First-principles data

| formula | symmetry | system | method | remark | result | measured |
|---|---|---|---|---|---|---|
| CrLiSi<sub>2</sub>O<sub>6</sub> | C2/c | - | HSE06 with independent particles, at long wavelengths | - | static birefringence Δn (HSE06, IPA) 0.005; independent-particle refractive index n(λ → ∞) from the HSE06 band structure 1.72 | - |
| VMg<sub>2</sub>F<sub>6</sub> | P4<sub>2</sub>/mnm | - | r2SCAN+U | - | one-dimensional rms displacement of Mg atoms at 298 K 0.078 Å; one-dimensional rms displacement of V atoms at 298 K 0.072 Å; one-dimensional rms displacement of F atoms at 298 K 0.096 Å | - |
| Ni<sub>2</sub>Co | I4/mmm | +1% equibiaxial strain in (001), other strain components zero | LDA | - | total magnetic moment per atom 1.01 μB/atom | - |
| MgCd2S3 | Cmc21 | - | r²SCAN | signs depend on the cell's orientation | ionic part of the EO coefficient r<sub>33</sub> -0.72 pm/V; ionic part of the EO coefficient r<sub>23</sub> 0.40 pm/V; ionic part of the EO coefficient r<sub>42</sub> 0.37 pm/V; ionic part of the EO coefficient r<sub>51</sub> 0.34 pm/V; ionic part of the EO coefficient r<sub>13</sub> 0.31 pm/V | - |
| SiGeO<sub>4</sub> | P1 | at 2 gigapascals | DD-PBE0+SOC | - | calculated min. direct gap 8.696 eV | - |
| fergusonite LaNbO4 | C2/c | As substituting for Nb, 1 in 4 | HSE06 | - | calculated largest E<sub>g</sub> near the Fermi energy 5.927 eV; calculated energy gap between occupied and unoccupied states 5.927 eV | undoped LaNbO4 (monoclinic fergusonite, C2/c): band gap 4.35 eV (powder, UV-vis diffuse reflectance) |
| Ir<sub>4</sub>NiV<sub>5</sub> | P4/mmm | - | r²SCAN | - | bulk modulus B 248 GPa | - |
| Si | - | complex formed by substitutional aluminum and substitutional indium | HSE06 | shallow levels aren't counted | max. stable charge state 0 e; lowest stable charge state q<sub>min</sub> -2 e | - |
| Ni<sub>14</sub>NbSc | P4/mmm | - | r²SCAN | - | Sc 3d orbital occupancy per atom 2.1; occupied Sc 3d band centre relative to E<sub>F</sub> -2.82 eV; Nb 4d orbital occupancy per atom 4.4; occupied Nb 4d band centre relative to E<sub>F</sub> -3.41 eV; Ni 3d orbital occupancy per atom 8.8; occupied Ni 3d band centre relative to E<sub>F</sub> -2.20 eV | - |
| Al<sub>2</sub>Pd<sub>4</sub>Sr<sub>3</sub> | C2/m | - | r²SCAN | - | unscreened intraband plasma energy 4.11 eV; smallest principal value of unscreened ħω_p 2.36 eV; energy of the lowest plasmon mode 6.93 eV; plasmonic FOM (−Re ε/Im ε) at 633 nm 1.0; absorptance averaged over the solar spectrum in the opaque limit 36 %; visible light transmittance of a 10 nm film 50 % | - |
| Pt7CuBi2Sb2 | I4/mmm | - | r²SCAN | - | unscreened intraband plasma energy 4.40 eV; smallest principal value of unscreened ħω_p 2.96 eV; energy of the lowest plasmon mode 13.91 eV; plasmonic FOM (−Re ε/Im ε) at 633 nm 0.52; absorptance averaged over the solar spectrum in the opaque limit 32 %; visible light transmittance of a 10 nm film 24 % | - |
| RhCaLi<sub>2</sub>F<sub>8</sub> | Cmmm | - | HSE06 | - | calculated minimum direct band gap 2.36 eV | - |